Simulation summary

r2SCAN+D3 run on MnGa4 (Im-3m) finished: spin moment at the Mn site = 1.83 μB [observed: ordered moment = 0.8 μB (cubic PtHg4 type, for Mn, 1.5 K, neutron powder diffraction)]
rVV10 run on L12 Mn3Ir (Pm-3m) finished: spin moment at the Mn site = 2.50 μB [observed: ordered moment = 2.6 μB (L12 (AuCu3 type), for Mn)]